{"compound": "LiCaGaP2", "space_group": "C2/m, monoclinic", "method": "r2SCAN shifted to the HSE06 gap", "refractive index at 589 nm in a direction 17° from the a axis": 3.18, "refractive index nb at 589 nm": 3.21, "index of refraction at 589 nm for light polarized 21° from the c-axis": 3.34}
{"compound": "CsIn(AsO4)F", "space_group": "Pna2_1, orthorhombic", "method": "HSEsol", "enthalpy of formation [eV/atom]": -1.92}
{"compound": "amorphous Y0.8Zr0.2O1.6 on GaN", "method": "r2SCAN with hybrid band edges", "remark": "a learned potential made the glass; this method failed a lab check: barrier for electrons", "CBO (Y0.8Zr0.2O1.6 minus GaN) [eV]": 1.123}
{"compound": "NbPtBe", "space_group": "Pnma, orthorhombic", "system": "migration of the beryllium interstitial, path: the easiest", "method": "r2SCAN on a learned potential's paths", "migration energy barrier [eV]": 0.85}
{"compound": "LiIn2AsS2", "space_group": "I-4m2, tetragonal", "method": "r2SCAN+rVV10", "density [g/cm3]": 4.29, "energy relative to the most stable decomposition products [meV atom⁻¹]": 28, "cohesive energy of the solid [eV/atom]": 3.53}
{"compound": "Hf2FePtSb2", "space_group": "I-42d, tetragonal", "system": "neutral platinum antisite on the antimony site, pure-element reservoirs, 24-atom supercell", "method": "SevenNet-l3i5 (machine-learned potential)", "energy of formation [eV]": 0.46}
{"compound": "Zn6VO4(PO4)3", "space_group": "P1, triclinic", "method": "DFT (r2SCAN)", "calculated energy gap [eV]": 3.50}
{"compound": "HoH3", "space_group": "P-3c1", "system": "holes", "method": "r2SCAN + SOC", "remark": "The undoped crystal's own electrons and holes change the coefficient by 10 μV/K or more up to 10¹⁹ per cm³ at 300 K, up to 10¹⁹ at 600 K and up to 10²⁰ at 900 K, and the second set's often at heavier doping and lower temperature too. Those values hang on the gap, and on giving electrons and holes the same relaxation time. r2SCAN usually makes a gap too narrow. In the DFT code and without spin-orbit coupling, HSE06 gives these bands a gap of 0.18 eV", "max. power factor/τ (T = 300 K) [×10¹⁰ W/(m K² s)]": 2.3, "max. power factor/τ (T = 600 K) [×10¹⁰ W/(m K² s)]": 5.9, "max. power factor/τ (T = 900 K) [×10¹⁰ W/(m K² s)]": 11}
{"compound": "In3Al2N4As", "space_group": "R3m, rhombohedral", "system": "-3% biaxial (10-10) strain at constant perpendicular cell length", "method": "DFT (PBEsol)", "lowest Γ-point phonon frequency excluding acoustic modes (imaginary reported as negative) [1/cm]": 33.95}
{"compound": "half-Heusler LiMgBi", "space_group": "F-43m, cubic", "method": "r2SCAN and r2SCAN+rVV10", "remark": "signs depend on the cell's orientation", "r41 [pm/V]": 3.90}
{"compound": "Na2TiGeS5", "space_group": "Cmc2_1, orthorhombic", "method": "DFT (r2SCAN)", "electron density-of-states effective mass [m₀]": 4.9, "electron effective density of states (Nc) at room temperature [cm⁻³]": 2.8e+20, "energy of the next conduction band above the lowest one [eV]": 0.00, "effective mass of holes [m₀]": 0.95, "mh* (DOS) [m₀]": 2.7, "effective valence band density of states (300 K) [cm⁻³]": 1.1e+20}
{"compound": "Er3CuSnS7", "space_group": "P63", "method": "DFT (r2SCAN)", "electron mass m* in the basal (ab) plane [m₀]": 1.3, "effective mass of electrons along the crystallographic c axis [m₀]": 0.35}
{"compound": "UH12C8O6", "space_group": "P-1, triclinic", "method": "r2SCAN+rVV10 and r2SCAN", "frequency of the strongest IR mode [1/cm]": 1530, "IR intensity of the most intense mode [km/mol]": 1121, "combined IR intensity of all vibrational modes [km/mol]": 6365, "highest infrared-active longitudinal optical mode frequency [1/cm]": 3095}
{"compound": "SbAlPAs", "space_group": "Cc, monoclinic", "method": "DFT-LDA", "remark": "without LO-TO splitting", "highest phonon wavenumber at q = 0 (without LO–TO splitting) [1/cm]": 393}
{"compound": "tetragonal GdSi2", "method": "DFT (r2SCAN)", "remark": "metallic, and in good metals electrons carry most of the heat", "B/G": 3.27, "longitudinal sound velocity [km/s]": 4.55, "vt [km/s]": 2.12, "vm [km/s]": 2.39, "ΘD [K]": 264, "κL,min [W m-1 K-1]": 0.68}
{"compound": "Bi2FeO6", "space_group": "P42/mnm", "system": "(103) surface, ending in O over 2 O, Bi2Fe, 2 O, O and O", "method": "DFT (r2SCAN)", "on-site magnetic moment μ of the outermost Fe atoms [Bohr magnetons]": 2.77}
{"compound": "Zr2Ni7", "space_group": "C2/m", "method": "DFT (r2SCAN)", "ρλ figure of merit along the worst transport axis [×10⁻¹⁶ Ω m²]": 14.7}
{"compound": "Ba2ScInSe5", "space_group": "Cmc2_1, orthorhombic", "method": "r2SCAN+rVV10", "me* [m₀]": 0.41}
{"compound": "TiNbGe", "space_group": "P4/nmm, tetragonal", "method": "DFT (r2SCAN)", "reflectivity (450 nm) [%]": 53, "reflectivity (550 nm) [%]": 50, "reflectivity (633 nm) [%]": 52, "reflectivity (650 nm) [%]": 53}
{"compound": "C14H12CuN6NiO2", "space_group": "C2/c", "method": "r2SCAN+rVV10", "energy above the convex hull [meV atom⁻¹]": 246, "cohesive energy of the solid [eV/atom]": 5.05, "density [g/cm3]": 1.89}
{"compound": "NbNiRhIn", "space_group": "F-43m, cubic", "method": "DFT (r2SCAN)", "orbital-resolved DOS at EF for Nb 4d (eV⁻¹ per Nb atom)": 0.77, "orbital-resolved DOS at EF for Ni 3d (eV⁻¹ per Ni atom)": 1.27, "orbital-resolved DOS at EF for Rh 4d (eV⁻¹ per Rh atom)": 0.66, "orbital-resolved DOS at EF for In 5s (eV⁻¹ per In atom)": 0.017, "orbital-resolved DOS at EF for In 5p (eV⁻¹ per In atom)": 0.23}
{"compound": "HfV3N2", "space_group": "Amm2, orthorhombic", "method": "DFT-LDA", "D(E) averaged from about 0.2 eV below to about 0.2 eV above EF [states/eV per atom]": 0.879}
{"compound": "Y5PtZn4", "space_group": "P4/mmm", "method": "DFT (r2SCAN)", "hyperbolic bandwidth [eV]": 0.00, "avg. Im ε_inter for λ from 800 to 2500 nm": 25}
{"compound": "Mg4CuGa", "space_group": "I422", "method": "PET-MAD-S 1.6 (machine-learned potential)", "lowest Γ-point phonon frequency excluding acoustic modes (imaginary reported as negative) [1/cm]": 123.0}
{"compound": "YBO3", "space_group": "R-3c, rhombohedral", "method": "an estimate of Ce³⁺'s light (PBEsol ΔSCF and a learned potential's force constants, scaled to measurement)", "estimated Ce³⁺ 5d→4f emission energy [eV]": 3.58}
{"compound": "Hf2AgN", "space_group": "Cmcm", "method": "DFT (r2SCAN)", "plasma energy ħω_p [eV]": 3.20, "rms Fermi velocity ⟨v_F²⟩^(1/2) [×10⁵ m/s]": 4.52, "bulk resistivity × electron mean free path [×10⁻¹⁶ Ω m²]": 23.3, "ħω_p,min [eV]": 2.37, "maximum plasma energy ħω_p [eV]": 3.64, "ρ × λ (best axis) [×10⁻¹⁶ Ω m²]": 18.9}
{"compound": "Y3Mg2Cu7", "space_group": "R-3m, rhombohedral", "method": "DFT (r2SCAN)", "DOS at EF [per eV per atom]": 0.63}
{"compound": "HfGeO4", "space_group": "Cmmm, orthorhombic", "system": "+3% biaxial (001) strain at constant perpendicular cell length", "method": "DFT (PBEsol)", "strain energy per atom [meV atom⁻¹]": 26.34, "⟨σ∥⟩ (tension positive) [GPa]": 12.19}
{"compound": "AgC3N2H6S", "space_group": "P-1, triclinic", "method": "r2SCAN+rVV10", "B/G": 2.31, "longitudinal sound velocity [km/s]": 3.31, "vt [km/s]": 1.73, "vm [km/s]": 1.94, "ΘD [K]": 263, "κL,min [W m-1 K-1]": 0.78}
{"compound": "Dy2Te4SO14", "space_group": "P-1, triclinic", "method": "DFT (r2SCAN)", "energy separation ΔE to the next valence band [eV]": 0.01}
{"compound": "SrPd2SiAs", "space_group": "I4mm, tetragonal", "method": "DFT (r2SCAN)", "modulus of rigidity [GPa]": 44.3, "elastic modulus [GPa]": 116, "Poisson's ratio": 0.31, "density [g/cm3]": 7.05, "bulk modulus [GPa]": 99.4, "AU": 0.39}
{"compound": "Ge2WO5", "space_group": "P21/c", "method": "r2SCAN+rVV10", "density [g/cm3]": 5.42, "energy relative to the most stable decomposition products [meV atom⁻¹]": 136, "cohesive energy of the solid [eV/atom]": 5.60}